Simulation summary

[r²SCAN] tetragonal Cu2MgMnS4 (I-42m) (remark: without LO-TO splitting): highest zone-center phonon frequency = 343 cm-1
[LDA] trigonal Sc2HfRh2 (P-3m1) (remark: without LO-TO splitting): highest zone-center phonon frequency = 250 cm-1
[PBEsol] Cd4ZnS2Te3 (R3m) (remark: without LO-TO splitting): highest zone-center phonon frequency = 282 cm-1
[MACE-MPA-0 (machine-learned potential)] HgTe (P3221), +2.4% shear strain between [11-20] and [0001] (remark: without LO-TO splitting): highest zone-center phonon frequency = 167 cm-1; vs experiment: HgTe (zinc blende, F-43m): highest zone-centre phonon 116 cm⁻¹ (film, 1.5 K, resonant Raman scattering)
[r2SCAN+rVV10] orthorhombic ordered Sr0.75Ca0.25Se (Cmmm) (remark: without LO-TO splitting): highest zone-center phonon frequency = 204 cm-1
[r²SCAN] tetragonal MgZrPt2Sb2 (I-42d) (remark: without LO-TO splitting): highest zone-center phonon frequency = 248 cm-1
[PBEsol] Ca3SiO (Imma), -2.4% uniaxial strain along [010] (remark: without LO-TO splitting): highest zone-center phonon frequency = 434 cm-1
[PET-OMAD-S+D3(BJ) (machine-learned potential)] triclinic C6H10N22O4 (P-1), pressurized to 3 GPa (remark: without LO-TO splitting): highest zone-center phonon frequency = 3405 cm-1; vs experiment: C6H10N22O4 (P-1) at ambient pressure: highest zone-centre phonon 3417 cm⁻¹ (infrared)
[r²SCAN] MgTi2O4 (Fd-3m), +2% uniaxial strain along [001], other dimensions held (remark: without LO-TO splitting): highest zone-center phonon frequency = 630 cm-1
[r2SCAN+rVV10] monoclinic Sr6SeS5 (C2/m) (remark: without LO-TO splitting): highest zone-center phonon frequency = 244 cm-1
[PET-OMat-S (machine-learned potential)] rhombohedral ordered Zn0.25Hg0.75Se0.25Te0.75 (R3m) (remark: without LO-TO splitting): highest zone-center phonon frequency = 170 cm-1
[HSE06+D3] Rb2ZrF6 (P-3m1) (remark: without LO-TO splitting): highest zone-center phonon frequency = 589 cm-1
[PBEsol] tetragonal Ca3W2N6 (I4/mmm), (001)-plane biaxial strain: -3.6% (remark: without LO-TO splitting): highest zone-center phonon frequency = 894 cm-1
[r²SCAN] hexagonal La5NiPb3 (P6_3/mcm) (remark: has imaginary modes; without LO-TO splitting): highest zone-center phonon frequency = 121 cm-1
[r²SCAN] orthorhombic CsPbBr3, uniaxially strained by +2.4% along [100] (remark: without LO-TO splitting): highest zone-center phonon frequency = 148 cm-1
[PBE0] trigonal BaZrTeO6 (P312) (remark: without LO-TO splitting): highest zone-center phonon frequency = 710 cm-1
[r²SCAN] SrCaZn2Cl8 (I-4), +3.6% shear strain between [001] and [110] (remark: without LO-TO splitting): highest zone-center phonon frequency = 292 cm-1
[r2SCAN+rVV10] tetragonal Ba4P2Se (I4_1/amd) (remark: has imaginary modes; without LO-TO splitting): highest zone-center phonon frequency = 253 cm-1
[r²SCAN] Mg3Sn(CO3)4 (R32) (remark: has imaginary modes; without LO-TO splitting): highest zone-center phonon frequency = 1485 cm-1
[PET-OMat-S (machine-learned potential)] rhombohedral Ga (R-3m), pressurized to 2 GPa (remark: without LO-TO splitting): highest zone-center phonon frequency = 268 cm-1; vs experiment: Ga (Cmce) at ambient pressure: highest zone-centre phonon 246 cm⁻¹ (Raman scattering)
[r²SCAN] Sc6Sn2O (P-3m1) (remark: without LO-TO splitting): highest zone-center phonon frequency = 369 cm-1
[r²SCAN] stillwellite-type LaSiBO5 (P3_121) (remark: has imaginary modes; without LO-TO splitting): highest zone-center phonon frequency = 1131 cm-1
[PET-OMat-S+D3(BJ) (machine-learned potential)] trigonal ordered Rb0.5K2.5P (P3m1) (remark: without LO-TO splitting): highest zone-center phonon frequency = 171 cm-1
[r2SCAN+U] triclinic Y2Co(SO4)2(TeO3)2 (P-1) (remark: without LO-TO splitting): highest zone-center phonon frequency = 1161 cm-1
[r2SCAN+U] rhombohedral Ni2FeAsO6 (R3) (remark: without LO-TO splitting): highest zone-center phonon frequency = 714 cm-1
[r2SCAN+U] rhombohedral CuMg2Co3O8 (R3m) (remark: without LO-TO splitting): highest zone-center phonon frequency = 718 cm-1
[MACE-MPA-0+D3(BJ) (machine-learned potential)] AgTlS2 (P-4m2) (remark: without LO-TO splitting): highest zone-center phonon frequency = 251 cm-1
[PET-MAD-S 1.6 (machine-learned potential)] antiperovskite Li3OI (remark: without LO-TO splitting): highest zone-center phonon frequency = 357 cm-1
[r²SCAN] monoclinic Mg2MnIn3S8 (C2/m) (remark: without LO-TO splitting): highest zone-center phonon frequency = 363 cm-1
[r²SCAN] Ga3ScO6 (R-3) (remark: without LO-TO splitting): highest zone-center phonon frequency = 743 cm-1
[PBEsol] MnFe2Pt3 (P2/m), on the lattice of MnFe2Ni3 (remark: doubtful; without LO-TO splitting): highest zone-center phonon frequency = 379 cm-1
[vdW-DF2] cubic HfRuIrAl (F-43m), uniaxially strained by -1% along [111] (remark: without LO-TO splitting): highest zone-center phonon frequency = 253 cm-1